First-principles data

1. Na9CaZr24N36 in P2, No. 3: DFT-r2SCAN bulk modulus 134 GPa
2. CrHfSbO6 in P-31c, No. 163: r²SCAN+U bulk modulus 219 GPa
3. Pb2SiGe3 in P3m1, No. 156: DFT-HSE06 bulk modulus 52 GPa
4. ZrTi2W2AlC4 in P6_3/mmc, No. 194: DFT-r2SCAN bulk modulus 239 GPa
5. NiAl2Cu3 in Pmmm, No. 47: DFT-PBEsol bulk modulus 159 GPa
6. Ta2MnRu in Fm-3m: DFT-r2SCAN bulk modulus 263 GPa
7. SrC6 in R-3m: DFT (LDA) bulk modulus 153 GPa
8. SrAg5Al2 in Immm: DFT-r2SCAN bulk modulus 67 GPa
9. BaPt3 in R-3m, No. 166: DFT-r2SCAN bulk modulus 88 GPa
10. Ba2Si(BF4)2F6 in C2/m, No. 12: DFT-r2SCAN bulk modulus 51 GPa
11. Ba3ZrF10 in Cmcm: DFT-r2SCAN bulk modulus 65 GPa
12. alpha-potassium acid fluoride in I4/mcm, No. 140: DFT-r2SCAN bulk modulus 32 GPa; vs measured: bulk modulus 25.1 GPa (powder)
13. Sc2MgIn5 in Pbam: DFT-r2SCAN bulk modulus 66 GPa
14. YCoSn in Pnma: DFT-r2SCAN bulk modulus 78 GPa
15. Ni5Ir in C2/m: DFT-r2SCAN bulk modulus 236 GPa
16. BaPdAuAl2 in P4/nmm, No. 129: DFT-r2SCAN bulk modulus 67 GPa
17. Co6PdCu in Pmm2, No. 25: EAM (force field) bulk modulus 168 GPa
18. Bi3CuS5 in C2/m, No. 12: DFT-r2SCAN bulk modulus 40 GPa
19. sodium bismuth disulfide in C2/c, No. 15: r²SCAN+rVV10 bulk modulus 29 GPa
20. HfGeTe in P4/nmm, No. 129: r²SCAN+rVV10 bulk modulus 50 GPa
21. BaZn2AlGe in Imm2: DFT-r2SCAN bulk modulus 56 GPa
22. LuRu2Si2 in I4/mmm: DFT-r2SCAN bulk modulus 171 GPa
23. V3Zn2N in P4_132, No. 213: DFT-r2SCAN bulk modulus 210 GPa
24. Ag2ZnSiTeSe3 in Cm, No. 8: DFT-r2SCAN bulk modulus 53 GPa